Computed values

With r²SCAN, we obtain for monoclinic LiAlW2O8 in No. 3 a volume of 10.2 A^3/atom.

With LDA, we obtain for zinc-blende CdSe in F-43m (at 2 GPa) a volume of 26.6 A^3/atom. Experiment gives CdSe (P63mc) at ambient pressure a volume of 28.05 Å³/atom (diffraction).

Calculations on orthorhombic LiVMoO6 in No. 71 with GGA-PBE yield a volume of 29.4 A^3/atom.

Calculations on cubic BP (-1% [111] uniaxial strain) with revPBE yield a volume of 11.7 A^3/atom. Experiment gives unstrained BP (F-43m) a volume of 11.68 Å³/atom (diffraction).